DFT results

Compound  Space group  System  Theory  Remark  Result  expt.
ScHfFeCu  P4mm  -  r2SCAN + spin-orbit coupling  -  spin part of the magnetisation 0.12 T  -
Y2AuAl  Amm2  -  DFT (r2SCAN)  -  Im ε_inter at ħω = 3 eV 5.4; Im ε_inter at ħω = 5 eV 7.9  -
MgRhP  Pnma  -  DFT (r2SCAN)  metallic, and in good metals electrons carry most of the heat  Pugh's ratio B/G 2.42; longitudinal wave velocity 6.16 km/s; shear wave velocity 3.18 km/s; average sound velocity 3.56 km/s; Debye temperature TD 432 K; lower limit of lattice thermal conductivity 1.2 W m⁻¹ K⁻¹  -
Ir (001) on Ca-ended CaZrO3 (010)  -  -  r2SCAN+rVV10  this method failed a lab check: a work of adhesion's change between two substrates  interface separation energy 1.49 J/m^2; Wad (capped at 2γ_metal) 1.49 J/m^2; contact angle θ 126 degrees  -
Ba2Au2Bi3  C2/m  -  r2SCAN+rVV10  -  number of 5p electrons per barium atom in filled states 6.0; Ba 5p-band center vs. EF (occupied states) -13.81 eV; number of 5d electrons per gold atom in filled states 9.8; Au 5d-band center vs. EF (occupied states) -4.31 eV; number of 6s electrons per bismuth atom in filled states 1.9; Bi 6s-band center vs. EF (occupied states) -10.86 eV  -
InSb3(PO4)6  Pc  -  DFT (r2SCAN)  -  effective mass of electrons 0.75 mₑ  -
AgSn2Se3(010) surface  Immm  5.7 Å film  DFT (r2SCAN)  doubtful  D(E) averaged from about 0.2 eV below to about 0.2 eV above EF 0.416 states/eV per atom  -
Pd3ScO6  Cmmm  -  hybrid DFT (HSE06)  -  calculated band-gap energy 0.0 eV  -
Ra2Cd(PO4)(P2O7)  Imm2  -  DFT (r2SCAN)  -  effective mass of electrons 50.00 mₑ  -
MgO  P3m1  -  r2SCAN+D3(BJ)-ATM  -  calculated minimum direct band gap 4.329 eV  MgO (rock salt, Fm-3m): band gap 7.83 eV
o-HfO2  Pca2_1  La_Hf–Al_Hf complex  DFT (r2SCAN)  -  complex binding energy (> 0 is attractive) for Al_Hf^{-1} + La_Hf^{-1} → (Al_Hf-La_Hf)^{-2} 0.22 eV  -
Ru2CuAl3  P4/mmm  -  PET-MAD-S 1.6 (machine-learned potential)  without LO-TO splitting  maximum zone-center phonon frequency (no LO-TO splitting) 391 cm^-1  -
LaRu2Ga2B  P4/mmm  -  DFT (r2SCAN)  -  ε1 at 633 nm 3.7; imaginary relative permittivity (2nk) at 633 nm 17  -
GdZrSb  I4/mmm  -  r2SCAN+rVV10  -  principal EFG component Vzz at the Gd site -7.35 ×10²¹ V/m²; quadrupole asymmetry parameter for gadolinium 0.00; abs(CQ) for Gd 226 MHz; Gd NQR frequency ν_NQR (highest line) 113 MHz; principal EFG component Vzz at the Zr site 0.13 ×10²¹ V/m²; quadrupole asymmetry parameter for zirconium 0.80  -
AlS  Fmm2  -  r2SCAN+D3(BJ)  -  lowest zone-center optical phonon frequency (negative if imaginary) 86.07 cm^-1  -
FeNi7B4  Cmm2  +4.5% shear strain between [001] and [010]  HSE12  doubtful  elastic strain energy 5.992 meV/atom; τ 4.805 GPa  -
NiPd11Tl4H3  P4mm  -  DFT (r2SCAN)  the magnetic order is undecided  magnetic moment 0.0 Bohr magnetons per atom  -
C6H9ClCuN2O4  P-1  -  r2SCAN+rVV10  -  number of 2p electrons per carbon atom in filled states 2.4; mean energy of the filled carbon 2p states measured from the valence band edge -5.39 eV; number of 2p electrons per oxygen atom in filled states 4.9; mean energy of the filled oxygen 2p states measured from the valence band edge -4.02 eV; number of 3p electrons per chlorine atom in filled states 5.6; mean energy of the filled chlorine 3p states measured from the valence band edge -1.82 eV  -
Hg2ZnS3  Cmc2_1  -  DFT (r2SCAN)  -  linear strain along a (%) per 1% increase in volume 0.35; percent change in lattice parameter b per 1% change in volume 0.32; axial strain εc (%) at a volume strain of 1% 0.33  -
Ba2ZnO3  C2/c  O vacancy, site 4e at 0 0.0 0.25  hybrid DFT (HSE06)  further charges may be stable  (+2/+1) CTL above the VBM 2.18 eV; (+2/+1) CTL below the CBM 2.23 eV; (+1/0) CTL above the VBM 2.35 eV; (+1/0) CTL below the CBM 2.06 eV  -
LaI2  I4/mmm  -  r2SCAN+rVV10  -  average Bader charge of La 1.41 e; average Bader charge of I -0.71 e  -
GaAl3P4  P-43m  point defect Si_P  r2SCAN, against HSE06's band edges  -  EC − ED 2.04 eV; distance of the deepest charge transition level from the closer band edge 0.76 eV; acceptor charge transition level referenced to the VBM 0.76 eV; classical capture barrier 1.48 eV; acceptor PL peak energy 1.28 eV  -
Ca3Ni2Cu2Sb4  P-3m1  -  DFT (r2SCAN)  -  minimum Ni–Sb interatomic distance 2.47 Å; minimum Cu–Sb interatomic distance 2.50 Å; minimum Ca–Sb interatomic distance 3.21 Å  -
Sc2ZrSnC  P4/mmm  -  DFT (r2SCAN)  -  density of states at the Fermi energy including spin-orbit interaction 0.52 per eV per atom  -